First-principles data

Task: estimate the r2SCAN result for rhombohedral NiGaGe (space group R3̄m).
Answer: free-carrier plasma frequency 7.06 eV, rms Fermi velocity ⟨v_F²⟩^(1/2) 9.56 ×10⁵ m/s, ρ_0λ product 9.77 ×10⁻¹⁶ Ω m², min. plasma freq. 6.76 eV, Drude plasma energy (maximum over directions) 7.20 eV and ρλ along the most favorable axis 9.28 ×10⁻¹⁶ Ω m²

Q: What does r2SCAN with HSE06 band edges give for a tantalum vacancy defect (v_{Ta}) in orthorhombic NaTa₃O₈ (space group Ibam) (site 8j at 0.24 0.26 0) (remark: further charges may be stable)?
A: The (3+/2+) charge transition level above the VBM is 0.99 eV, the (3+/2+) charge transition level below the CBM is 3.24 eV, the (2+/0) charge transition level above the VBM is 1.53 eV, the (2+/0) charge transition level below the CBM is 2.70 eV, the (0/-) charge transition level above the VBM is 1.91 eV and the (0/-) charge transition level below the CBM is 2.32 eV.

Task: estimate the SevenNet-l3i5 (machine-learned potential) result for rhombohedral HgGaSbS (space group R3m).
Answer: incompressibility 35 GPa

Task: estimate the HSE06 result for the (110) surface of PtSnTe (space group P213) (ending in Pt2SnTe over 2 Sn, from the bulk band edges).
Answer: surface electron affinity (EA) 4.40 eV

Task: estimate the r2SCAN result for monoclinic Ra₂CaPuO₆ (space group C2/m).
Answer: a-axis electron effective mass 26 m_0 and b-axis electron effective mass 46 m_0

Task: estimate the r2SCAN result for perovskite YVO₃ (space group Pnma).
Answer: mean atomic volume 11.2 A^3/atom
Experimentally, it has a volume of 11.14 Å³/atom (diffraction).

Task: estimate the r2SCAN result for tetragonal Ba₂SrRuO₆ (space group I4/m).
Answer: mean vibrational frequency 270 cm⁻¹, first-moment Debye temperature 517 K, largest phonon DOS gap 71 cm⁻¹, zero-point vibrational energy (ZPVE) 50.1 meV atom⁻¹ and specific heat at constant volume at 298 K 0.375 J g⁻¹ K⁻¹

Q: What does r2SCAN give for the tetragonal AgHg₂AlS₄ (001) surface (space group I4̄2m) (outermost layer a half-occupied layer of Hg, subsurface 2 S)?
A: The surface energy is 0.19 J/m².

Q: What does HSE06+SOC give for holes in orthorhombic CaNb₂O₄ (space group Pbcm)?
A: The thermopower at room temperature for a doping level of 1e+18 cm⁻³ is 441 μV/K, the thermopower at room temperature for a doping level of 1e+19 cm⁻³ is 248 μV/K, the thermopower at room temperature for a doping level of 1e+20 cm⁻³ is 91 μV/K and the thermopower at room temperature for a doping level of 1e+21 cm⁻³ is 23 μV/K.

Task: estimate the r2SCAN result for triclinic Sn₂GeF₆ (space group P1̄) (remark: without LO-TO splitting).
Answer: highest-frequency Γ mode without LO–TO splitting 509 cm⁻¹

Q: What does r2SCAN+U give for tetragonal MnSnO₄ (space group I4̄m2)?
A: The mean vibrational frequency is 385 cm⁻¹, the first-moment Debye temperature is 739 K, the zero-point vibrational energy (ZPVE) is 71.7 meV atom⁻¹ and the specific heat at constant volume at 298 K is 0.465 J g⁻¹ K⁻¹.

Task: estimate the r2SCAN+rVV10 result for the cubic HfRhCu₂ (110) surface (space group F4̄3m).
Answer: vacuum work function 4.44 eV